Calculated properties

Sb2S2Se (R-3m) was studied in PET-MAD-S 1.6+D3(BJ) (machine-learned potential) (remark: without LO-TO splitting), where its top optical phonon equals 281 cm⁻¹.
Within r2SCAN+U, SrCrO3 (P21/m) is found to have a bulk over shear modulus of 3.16, a longitudinal sound speed of 6.48 km/s, a transverse sound speed of 3.06 km/s, a mean sound speed of 3.44 km/s, a Debye temperature of 454 K and a minimum lattice thermal conductivity of 1.4 W/(m K).
Within r2SCAN+rVV10, BaGd2Se4 (Pnma) (at 600 K) is found to have a lattice thermal conductivity (a) of 0.77 W/(m K), a lattice thermal conductivity (b) of 1.7 W/(m K) and a lattice thermal conductivity (c) of 0.94 W/(m K).
V2NiPt5 (Pbam) was studied in DFT (r2SCAN), where its resistivity times mean free path along worst axis equals 14.7 ×10⁻¹⁶ Ω m² and its spin polarisation of current equals 45 %.
Ba3Nb2S7 (I4/mmm) was studied in r2SCAN+rVV10, where its shear modulus equals 38.0 GPa, its Young's modulus equals 97.8 GPa, its Poisson ratio equals 0.29, its density equals 4.62 g/cm³, its hydrostatic bulk modulus equals 76.7 GPa and its universal anisotropy index equals 0.46.
La2Rh4AuSb3 (P-4m2) was studied in DFT (r2SCAN), where its states at the Fermi level per eV per atom of its element (La 5d) equals 0.42, its states at the Fermi level per eV per atom of its element (La 4f) equals 0.063, its states at the Fermi level per eV per atom of its element (Rh 4d) equals 0.59, its states at the Fermi level per eV per atom of its element (Au 5d) equals 0.099, its states at the Fermi level per eV per atom of its element (Sb 5s) equals 0.010 and its states at the Fermi level per eV per atom of its element (Sb 5p) equals 0.30.
LaZn2GaAl (Imm2) was studied in DFT (r2SCAN) (remark: metallic, and in good metals electrons carry most of the heat), where its electronic thermal conductivity by Wiedemann Franz at 300 K equals 40 W/(m K), its bulk over shear modulus equals 1.51, its longitudinal sound speed equals 4.93 km/s, its transverse sound speed equals 2.93 km/s, its mean sound speed equals 3.24 km/s, its Debye temperature equals 358 K and its minimum lattice thermal conductivity equals 0.82 W/(m K).
MgV2O4 (I41/amd) was studied in hybrid DFT (HSE06) (remark: not the ground state), where its largest spin moment on one atom equals 1.674 μB. As measured, it has an ordered moment of 0.7 μB (for V, neutron diffraction).
Within HSE06 with spin–orbit coupling, Sr2ZnSbP (Cmc21) is found to have a undoped conductivity over relaxation time (a, 300 K) of 1.9e-05 ×10¹⁸ per Ω m s, a undoped conductivity over relaxation time (a, 600 K) of 0.021 ×10¹⁸ per Ω m s, a undoped conductivity over relaxation time (a, 900 K) of 0.26 ×10¹⁸ per Ω m s, a undoped conductivity over relaxation time (b, 300 K) of 3.7e-06 ×10¹⁸ per Ω m s, a undoped conductivity over relaxation time (b, 600 K) of 0.0038 ×10¹⁸ per Ω m s and a undoped conductivity over relaxation time (b, 900 K) of 0.046 ×10¹⁸ per Ω m s.
Within r2SCAN+U, LiSr3MoO6 (C2/c) is found to have a Curie temperature of 9.1 K, a mean field temperature of 14 K, a Curie Weiss temperature of 14 K, a magnon bandwidth of 16 meV, a spin wave stiffness of 27 meV Å² and an exchange stiffness of 0.07 pJ/m.
Within r2SCAN+rVV10, CsK2TlBr4 (P2/m) is found to have an electrons per atom (filled shells, Tl 6p) of 0.8, an electrons per atom (filled shells, Br 4p) of 5.7 and a band centre from the valence band top (filled shells, Br 4p) of -1.01 eV.
Within perturbation theory (r2SCAN), SbSiTe3 (R-3) (temperature: 300, bands: hse06, carriers: electrons, doping: 19) is found to have an electronic permittivity, as AMSET was given it of 15.6.
YTaPd2Sn2 (Pmn21) was studied in DFT (r2SCAN), where its mean electron mass equals 0.65 electron masses.
NiMnV2O7 (C2) was studied in r2SCAN+U and HSE06, where its strongest infrared line equals 758 cm-1, its strongest infrared line's intensity equals 3242 km/mol, its total infrared intensity equals 13953 km/mol and its highest polar longitudinal frequency equals 1001 cm-1.
Heusler Ru2FeSi was studied in DFT (r2SCAN), where its permittivity at 633 nm (ε1) equals 15 and its permittivity at 633 nm (ε2) equals 27.
Within HISS+SOC, the (100) surface of AuAsO3 (C2/m) (4.8 Å film) is found to have a surface ionization energy of 7.33 eV.
Holes in La2Bi4O9 (C2) was studied in HSE06 with spin–orbit coupling, where its Seebeck coefficient at 600 K (doping 1e+18 per cm³) equals 691 μV/K, its Seebeck coefficient at 600 K (doping 1e+19 per cm³) equals 492 μV/K, its Seebeck coefficient at 600 K (doping 1e+20 per cm³) equals 293 μV/K and its Seebeck coefficient at 600 K (doping 1e+21 per cm³) equals 91 μV/K.
The 193Ir Mössbauer spectrum of Ir2Cu2Zn3 (P-1) was studied in DFT (r2SCAN), where its isomer shift against Ir metal (Ir) equals -0.14 mm/s.
Bi3AsO6(010) surface (P-1) (against: water) was studied in HSE06, as a correction to r2SCAN+rVV10, where its surface ionisation energy by HSE06 equals 6.44 eV and its surface electron affinity by HSE06 equals 3.05 eV.
Within DFT (r2SCAN), In2IrO6(101) surface (P42/mnm) (outermost layer InO, subsurface O) is found to have a surface energy of 1.31 J/m².
α-HgI2(001) surface (P42/nmc) (outermost layer I, subsurface Hg) was studied in r2SCAN+rVV10, where its outer atoms move out from slab middle (I) equals 0.03 Å.
Y3Sb2Te3 (I4/mmm) (no spin) was studied in r2SCAN+rVV10, where its volume equals 29.9 Å³ per atom.
Within hybrid DFT (HSE06), CaPtAs2 (P2/m) is found to have a calculated band gap of 0.00 eV.
N-type conduction in C14H26N2O12Zn (P-1) was studied in HSE06 with spin–orbit coupling (remark: The electrons are so heavy that they may hop rather than move in bands, which the calculation assumes), where its Seebeck coefficient at 600 K (doping 1e+18 per cm³) equals -729 μV/K, its Seebeck coefficient at 600 K (doping 1e+19 per cm³) equals -530 μV/K, its Seebeck coefficient at 600 K (doping 1e+20 per cm³) equals -330 μV/K and its Seebeck coefficient at 600 K (doping 1e+21 per cm³) equals -116 μV/K.